Computed values

HfFeIrAl [F-43m] / DFT (r2SCAN) / B/G: 1.69 / longitudinal sound velocity vL: 5.46 km s⁻¹ / transverse wave speed cT: 3.14 km s⁻¹ / average sound speed v_avg: 3.49 km s⁻¹ / TD: 426 K / minimum lattice contribution to the thermal conductivity: 1.1 W/(m K)
hexagonal C(0001) with a fcc Cu(111) overlayer / r²SCAN+rVV10 / work of separation (WoS): 0.480 J/m² / shortest nearest-neighbor distance across the interface: 3.28 angstrom / ΔΦ (Cu relative to C): 0.741 eV
monoclinic Cl7KMo2O2(0 1 0) surface [C2/c, no. 15], terminated by Cl (out of KCl3), with O2Cl2, 2 Mo, 2 Cl, KCl2 (out of KCl3) and KCl3 beneath, from the bulk band edges / r²SCAN+U+rVV10 / surface electron affinity (EA): 5.02 eV
monoclinic hafnium nickel germanide (Hf3NiGe3) [C2/m, no. 12] / DFT (r2SCAN) / minimum nickel–germanium bond distance d_min: 2.30 angstrom / minimum Ge–Ge interatomic distance: 2.58 angstrom / minimum hafnium–germanium bond distance d_min: 2.67 angstrom
monoclinic nickel indium germanide (Ni2InGe) [P2_1/m, no. 11] / DFT (r2SCAN) / magnitude of the In quadrupole coupling constant: 148 MHz / highest ν_NQR(In): 24.2 MHz / electric field gradient Vzz at Ge: -9.80 ×10²¹ V/m² / ηQ(Ge): 0.26 / magnitude of the Ge quadrupole coupling constant: 46.4 MHz / highest ν_NQR(Ge): 7.69 MHz
tetragonal Y-Ru-Ir compound Y4RuIr3 [I4/mmm, no. 139] / DFT (r2SCAN) / N(EF): 0.38 per eV per atom
tetragonal AsBaMn2N [I4mm, no. 107] / DFT-PBEsol / density: 6.913 g cm⁻³ / average distance from each atom to its closest neighbor: 2.271 angstrom / unit-cell parameter a: 3.594 angstrom / length of lattice vector c: 12.50 angstrom / ⟨d⟩ from the N site to its 4 NNs: 1.926 angstrom
tetragonal calcium silver telluride (CaAgTe2) [P4/mmm, no. 123] / DFT (r2SCAN) / density: 5.759 g cm⁻³ / average distance from each atom to its closest neighbor: 3.072 angstrom / unit-cell parameter a: 4.344 angstrom / length of lattice vector c: 6.160 angstrom / ⟨d⟩ from the Te site to its 6 NNs: 3.074 angstrom
AuAsSe [Cm] / r²SCAN+rVV10 / minimum arsenic–selenium bond distance d_min: 2.41 angstrom / minimum gold–arsenic bond distance d_min: 2.51 angstrom
KAg2MnBr6 [P1] / hybrid DFT (HSE06) / maximum absolute site-projected moment within Mn spheres: 4.54 μ_B / maximum absolute site-projected moment within Ag spheres: 0.27 μ_B / maximum absolute site-projected moment within Br spheres: 0.14 μ_B
double perovskite Ba2MgMoO6, Nb_{Mo} defect / r²SCAN with HSE06 band edges / emission bandwidth at 300 K for electron capture by a center of charge 0: 0.59 eV
tetragonal AsB2P [P-4m2, no. 115], As_{B} defect, in the growth that favours it most / r²SCAN with HSE06 band edges / defect formation energy at mid-gap: 3.86 eV
P2Te2O9 [Cc], Sn on Te's site, site 4a at 0.03 0.47 0.06 / r²SCAN with HSE06 band edges (remark: further charges may be stable) / unpaired-spin count for q = 0: 0.00 / unpaired-spin count for q = -1: 1 / unpaired-spin count for q = -2: 0.00
rhombohedral Sc-Pd-Ga-Al compound ScPd4Ga2Al [R-3m, no. 166] / DFT (r2SCAN) / electric field gradient Vzz at Sc: -0.53 ×10²¹ V/m² / ηQ(Sc): 0.00 / magnitude of the Sc quadrupole coupling constant: 2.80 MHz / highest ν_NQR(Sc): 0.600 MHz / electric field gradient Vzz at Ga: 2.06 ×10²¹ V/m² / ηQ(Ga): 0.00
VCo2Ni [R-3m] / r²SCAN with spin–orbit coupling / spin magnetization: 0.31 T
cubic rubidium scandium indium fluoride (Rb2ScInF6) [Fm-3m, no. 225] / DFT (r2SCAN) / density: 3.83 g cm⁻³ / energy above the convex hull of competing phases: 84 meV atom⁻¹ / E_coh per atom: 4.57 eV per atom
monoclinic lead gadolinium tantalum oxide (Pb2GdTaO6) [C2/m, no. 12] / DFT (r2SCAN) / cell volume per atom: 14.7 Å³ per atom
NbV2 [Fd-3m], (311) surface / DFT (r2SCAN) / surface energy γ: 2.70 J/m²
orthorhombic yttrium tungsten oxide (Y2W2O9) [Pbcn, no. 60] / DFT (r2SCAN) / enthalpy of formation: -2.96 eV per atom
orthorhombic zinc gallium tin antimonide (ZnGaSnSb3) [Imm2, no. 44] / r²SCAN+rVV10 / theoretical band gap: 0.00 eV
cubic Ge(111) with a tetragonal Bi2O2Te(101) overlayer / r²SCAN+rVV10 / work of separation (WoS): 1.09 J/m² / shortest nearest-neighbor distance across the interface: 1.82 angstrom
triclinic C18H16N2O4 [P-1, no. 2], -3% biaxial strain in the (100) plane / HSE06+D3 / unit-cell parameter a: 5.920 angstrom / unit-cell parameter b: 7.736 angstrom / length of lattice vector c: 8.502 angstrom / density: 1.451 g cm⁻³ / average distance from each atom to its closest neighbor: 1.121 angstrom / shortest C–neighbor distance in the first coordination shell: 1.081 angstrom [expt.: C18H16N2O4 (P-1): a = 5.741, b = 8.219, c = 8.838 Å (single crystal, 293 K, single-crystal X-ray diffraction, on the paper's own axes)]
orthorhombic magnesium cadmium selenide (MgCd2Se3) [Imm2, no. 44], positive charge carriers (holes) / HSE06 with spin–orbit coupling / Seebeck coefficient S at T = 300 K and doping concentration 1e+18 cm⁻³: 519 uV/K / Seebeck coefficient S at T = 300 K and doping concentration 1e+19 cm⁻³: 326 uV/K / Seebeck coefficient S at T = 300 K and doping concentration 1e+20 cm⁻³: 157 uV/K / Seebeck coefficient S at T = 300 K and doping concentration 1e+21 cm⁻³: 55 uV/K
monoclinic magnesium titanium niobium oxide (MgTiNb2O8) [C2, no. 5], Ge_{Nb} defect (8-fold site), 1 in 4 / PBE0 (remark: doubtful: it relaxed to a cell whose proportions differ from the given one's by over 8%) / theoretical maximum gap around the Fermi energy: 3.325 eV / cell spin magnetic moment: 1 μ_B / maximum site-projected spin moment: 0.414 μ_B
orthorhombic Pb3SSe2TeZn [Amm2, no. 38] / hybrid DFT (HSE06) (remark: doubtful: it relaxed to a cell whose proportions differ from the given one's by over 8%) / theoretical band gap: 0.95 eV
MgAu on GaN(000-1) / r²SCAN with HSE06 band edges (remark: this method failed its lab check) / electron barrier height: 1.29 eV / hole barrier height: 1.86 eV
monoclinic thallium manganese tin telluride (Tl3MnSn2Te6) [C2/m, no. 12] / hybrid DFT (HSE06) / theoretical band gap: 0.00 eV
tetragonal Zr-Ti-Nb compound Zr6TiNb [I4/mmm, no. 139] / DFT (r2SCAN) / N(EF): 1.40 per eV per atom
nickeline (nickel monoarsenide), (11-20) slab, no spin / DFT (r2SCAN) / work function φ: 4.96 eV
spinel zinc iron oxide / GW (G₀W₀@r²SCAN) / theoretical minimum direct band gap: 2.38 eV / theoretical band gap with SOC: 2.38 eV / quasi-particle pole strength at the valence band top: 0.74 / quasi-particle pole strength at the conduction band bottom: 0.65 [expt.: smallest direct gap 2.3 eV (spinel, optical), band gap 1.88 eV]
tetragonal Li-Ag compound Li4Ag [I4/m, no. 87] / hybrid DFT (HSE06) / theoretical band gap: 0.00 eV
rhombohedral radium praseodymium bismuth oxide (Ra2PrBiO6) [R-3, no. 148] / hybrid DFT (HSE06) (remark: 4f levels left out) / theoretical band gap: 3.61 eV